Simulation summary

With DFT (PBEsol), we obtain for trigonal YScInN3 (P3m1) an absolute entropy at 298.15 K of 124.20 J/(mol K), an average high-frequency dielectric constant of 9.396 and a direction-averaged n(0) of 3.065.
With r2SCAN+rVV10, quasi-harmonic to first order, at constant pressure, we obtain for hexagonal LiBa3Rh (P6_3/mmc) a CP (r²SCAN, T = 300 K) of 127.5 J/(mol K).
With DFT (PBEsol), we obtain for In2AlSb3 (I-4m2) a lowest zone-centre optic mode frequency (negative when imaginary) of 38.57 cm⁻¹, a directionally averaged linear coefficient of thermal expansion (CTE) at 300 K of 4.830 ppm/°C, a Grüneisen constant γ at 300 K of 0.555, a molar heat capacity at constant pressure and 300 K of 142.92 J/(mol K) and an absolute entropy at 298.15 K of 244.32 J/(mol K).
With PET-MAD, harmonic (on a structure that the potential relaxed and DFT didn't), we obtain for tetragonal Ba3Sc4O9 (I4/mmm) an ω_upper/ω_lower of the lowest phonon gap (MLIP, 1 if none) of 1.04, a vibrational zero-point energy calculated with a machine learning force field of 55.4 meV/atom, a harmonic lattice entropy at 298 K from ML force field phonons of 374 J/(mol K) and a harmonic vibrational heat capacity at T = 298 K using a machine-learning force field (MLFF) of 328 J/(mol K).
With DFT (PBE), we obtain for rock-salt ZnO (Fm-3m) a directionally averaged linear coefficient of thermal expansion (CTE) at 300 K of 16.62 ppm/°C, a Grüneisen constant γ at 300 K of 2.331, a molar heat capacity at constant pressure and 300 K of 45.26 J/(mol K) and an absolute entropy at 298.15 K of 50.78 J/(mol K). In experiments on ZnO (Fm-3m), the linear thermal expansion coefficient is 15.9 10⁻⁶/K (nanostructure, 298 K, X-ray powder diffraction). In experiments on ZnO (P63mc), the standard entropy is 10.4 cal/(mol K) (298 K, heat capacity integration). In experiments on ZnO (hexagonal, P63mc), the heat capacity is 40.2 J/(mol K) (single crystal). In experiments on ZnO (wurtzite, P63mc), the Grüneisen parameter is 0.806 (single crystal, 293 K, ultrasonic pulse).
With DFT (PBEsol), we obtain for tetragonal RuCoGa2 (P4/mmm) a lowest zone-centre optic mode frequency (negative when imaginary) of 138.2 cm⁻¹, a directionally averaged linear coefficient of thermal expansion (CTE) at 300 K of 11.39 ppm/°C, a Grüneisen constant γ at 300 K of 2.293, a molar heat capacity at constant pressure and 300 K of 97.28 J/(mol K) and an absolute entropy at 298.15 K of 123.76 J/(mol K).
With PET-OMAD, anharmonic (SCPH), at 300 K (on a structure that the potential relaxed and DFT didn't), we obtain for tetragonal BaSn4Te5 (I4/m) (temperature: 300) a V(300 K) from SCPH with an ML potential of 34.20 Å3/atom and a vibrational entropy at 300 K by SCPH in a learned potential of 521 J/(mol K).
With DFT (PBEsol), we obtain for tetragonal CdHgSe2 (P-4m2) a Grüneisen constant γ at 300 K of 0.318, a molar heat capacity at constant pressure and 300 K of 96.76 J/(mol K) and an absolute entropy at 298.15 K of 186.72 J/(mol K).
Calculations on Th5SiSb3 (P63/mcm) with PBEsol, quasi-harmonic to first order, at constant pressure, with the electrons' part, if any yield a Cp at 300 K (PBEsol) of 225.0 J/(mol K).
With DFT (PBEsol), we obtain for trigonal Ga2PSb (P3m1) a lowest zone-centre optic mode frequency (negative when imaginary) of 48.21 cm⁻¹, a directionally averaged linear coefficient of thermal expansion (CTE) at 300 K of 6.183 ppm/°C, a linear thermal expansion coefficient perpendicular to the c axis at 300 K of 6.222 ppm/°C, a linear thermal expansion coefficient parallel to the c axis at 300 K of 6.106 ppm/°C, a Grüneisen constant γ at 300 K of 0.737 and a molar heat capacity at constant pressure and 300 K of 92.76 J/(mol K).
With DFT (PBEsol), we obtain for fluorite-type AuGa2 a lowest zone-centre optic mode frequency (negative when imaginary) of 143.9 cm⁻¹, a directionally averaged linear coefficient of thermal expansion (CTE) at 300 K of 15.46 ppm/°C, a Grüneisen constant γ at 300 K of 1.875, a molar heat capacity at constant pressure and 300 K of 75.03 J/(mol K) and an absolute entropy at 298.15 K of 125.91 J/(mol K).
Calculations on orthorhombic NiIr2 (Cmcm) (element: Ni) with a learned potential, harmonic, at constant volume, on a structure that the potential relaxed and DFT didn't yield a harmonic vibrational heat capacity at T = 298 K using a machine-learning force field (MLFF) of 70.5 J/(mol K).
With harmonic phonons (r2SCAN+U, with PBE+U's Born charges), we obtain for R-phase BiFeO3 a mean phonon wavenumber at the r²SCAN+U level of 297 cm⁻¹, a phonon ω_max (r2SCAN+U) of 654 cm⁻¹, a zero-point energy (r2SCAN+U) of 55.2 meV/atom and a CV at 298 K (harmonic, r²SCAN+U) of 102.5 J/(mol K).
Calculations on rhombohedral Ag3SbS4 (R3c) with a learned potential, harmonic, at constant volume, on a structure that the potential relaxed and DFT didn't yield a harmonic vibrational heat capacity at T = 298 K using a machine-learning force field (MLFF) of 184.8 J/(mol K).
With PBEsol, harmonic, we obtain for rhombohedral Cs3LaF6 (R-3) an ω_upper/ω_lower for the first phonon band gap (PBEsol, 1 if none) of 1.57, an E_ZPE from PBEsol phonons of 26.0 meV/atom, a phonon entropy at 298 K calculated with the PBEsol functional of 434 J/(mol K) and a PBEsol harmonic phonon heat capacity CV at 298 K of 236 J/(mol K).
With PBEsol, harmonic, we obtain for orthorhombic KAgThS3 (Cmcm) an ω_upper/ω_lower for the first phonon band gap (PBEsol, 1 if none) of 1.37, an E_ZPE from PBEsol phonons of 29.4 meV/atom, a phonon entropy at 298 K calculated with the PBEsol functional of 222.0 J/(mol K) and a PBEsol harmonic phonon heat capacity CV at 298 K of 141.0 J/(mol K).
With r2SCAN, harmonic, at constant volume, we obtain for cubic MgZr3P4 (Pm-3m) (at: R) a harmonic phonon specific heat Cph at 298 K using the r2SCAN functional of 179.2 J/(mol K).
Calculations on sphalerite (ZnS) (P = 5 GPa) with PET-OMAD-S (machine-learned potential) yield a directionally averaged linear coefficient of thermal expansion (CTE) at 300 K of 3.722 ppm/°C, a Grüneisen constant γ at 300 K of 0.542, a molar heat capacity at constant pressure and 300 K of 44.32 J/(mol K) and an absolute entropy at 298.15 K of 57.26 J/(mol K). In the lab, ZnS (F-43m) at ambient pressure shows a standard entropy of 57.7 J/(mol K) (298 K, more stable of two crystalline forms). In the lab, ZnS (sphalerite, F-43m) at ambient pressure shows a heat capacity of 45.8 J/(mol K) (298 K). In the lab, ZnS (zincblende, F-43m) at ambient pressure shows a linear thermal expansion coefficient of 6.36 10⁻⁶/K (300 K) and a Grüneisen parameter of -0.14 (low-temperature limit, from thermal expansion).
With PBEsol, harmonic, we obtain for cubic K2LiVF6 (Fm-3m) a maximum phonon frequency (PBEsol) of 581 cm⁻¹, a most negative phonon frequency (PBEsol, 0 if no imaginary modes) of 0 cm⁻¹, a lowest Γ-point optical phonon frequency (PBEsol, negative if imaginary) of 81 cm⁻¹ and a PBEsol harmonic phonon heat capacity CV at 298 K of 219 J/(mol K).
With DFT (PBE), we obtain for NaI (Fm-3m) (at 2 GPa) a directionally averaged linear coefficient of thermal expansion (CTE) at 300 K of 28.68 ppm/°C, a Grüneisen constant γ at 300 K of 1.612, a molar heat capacity at constant pressure and 300 K of 50.74 J/(mol K) and an absolute entropy at 298.15 K of 92.36 J/(mol K). Experimentally, NaI (Fm-3m) at ambient pressure has a heat capacity of 52.1 J/(mol K) (298.15 K, evaluated compilation) and a standard entropy of 98.53 J/(mol K) (298 K). Experimentally, NaI (NaCl structure, Fm-3m) at ambient pressure has a Grüneisen parameter of 1.66 (298 K, thermal expansion data). Experimentally, NaI (NaCl type, Fm-3m) at ambient pressure has a linear thermal expansion coefficient of 48 10⁻⁶/K.
Calculations on LiIrSb (P4/nmm) (element: Sb) with PBEsol, harmonic, at constant volume yield a PBEsol harmonic phonon heat capacity CV at 298 K of 68.1 J/(mol K).
With PBEsol, quasi-harmonic to first order, at constant pressure, with the electrons' part, if any, we obtain for Ti5ZnBi3 (P63/mcm) a Cp at 300 K (PBEsol) of 219.6 J/(mol K).
With PBEsol, quasi-harmonic to first order, at constant pressure, with the electrons' part, if any, we obtain for orthorhombic Al4CO4 (Cmc2_1) a Cp at 300 K (PBEsol) of 145.8 J/(mol K).
With PET-OMAD-S (machine-learned potential), we obtain for rock-salt KF a directionally averaged linear coefficient of thermal expansion (CTE) at 300 K of 38.18 ppm/°C, a Grüneisen constant γ at 300 K of 1.713, a molar heat capacity at constant pressure and 300 K of 50.18 J/(mol K) and an absolute entropy at 298.15 K of 68.18 J/(mol K). Measurements on it find a linear thermal expansion coefficient of 31 10⁻⁶/K (rock-salt), a Grüneisen parameter of 1.45 (298 K, thermal expansion), a heat capacity of 49.04 J/(mol K) (298 K) and a standard entropy of 67 J/(mol K) (298 K).